According to r2SCAN meta-GGA, Zn2Ga7As9 in Imm2 has an atomic volume of 22.6 Å^3/atom.
According to r2SCAN meta-GGA, Nb2W in Fmmm has an interband part of Im ε(ω) at a photon energy of 3 eV of 20 and an interband part of Im ε(ω) at a photon energy of 5 eV of 23.
At the r2SCAN+U level, MnCoSeO6 in No. 15 shows an elastic constant C11 of 367 GPa, an elastic constant C12 of 136 GPa, an elastic constant C13 of 97.9 GPa, an elastic constant C22 of 424 GPa, an elastic constant C23 of 95.6 GPa and an elastic constant C33 of 257 GPa.
At the r2SCAN+U level, FeK3As2O6 in No. 164 shows a net magnetization of 0.00 μB/atom.
According to HSE06+D3, YNiSi3 in Cmmm has a Debye temp. of 610 K. In experiments on it, the Debye temperature is 466 K (orthorhombic Cmmm, single crystal, calorimetric, thermal relaxation calorimetry).
At the r2SCAN meta-GGA level, Pd4InGe in Pnma shows an E_form of -0.51 eV atom⁻¹.
According to r2SCAN+rVV10, C19H24N4O2 in No. 1 has a bulk elastic modulus of 14 GPa.
According to r2SCAN with HSE06 band edges, vanadium at the Mg position in Mg2NF in No. 141 (at the defect's most favorable μ limit) has a formation energy E_f of the defect with charge +3 for a Fermi level at the top of the valence band of -2.35 eV, a formation energy E_f of the defect with charge +2 for a Fermi level at the top of the valence band of -1.82 eV, a formation energy E_f of the defect with charge 0 for a Fermi level at the top of the valence band of 2.83 eV and a formation energy E_f of the defect with charge -1 for a Fermi level at the top of the valence band of 6.41 eV.
According to r2SCAN+rVV10, a MoO2 (101) (P42/mnm)/Ta2Ni (110) (I4/mcm) stack has a work per unit area to separate the interface into two free surfaces of 4.37 J m⁻² and a smallest cross-interface atomic separation of 2.00 Å.
At the HSE06 hybrid DFT level, CdLa2BaS5 in No. 140 shows a calculated band-gap energy of 2.06 eV.
At the GGA-PBEsol level, B2 RuV in No. 221 shows an E_form of -0.21 eV atom⁻¹.
According to r2SCAN with HSE06 band edges, a Ga antisite on the Al site (Ga_Al) in AlGa3N4 in No. 6 (at the defect's most favorable μ limit) has a formation energy E_f of the defect with charge 0 for a Fermi level at the top of the valence band of 0.06 eV.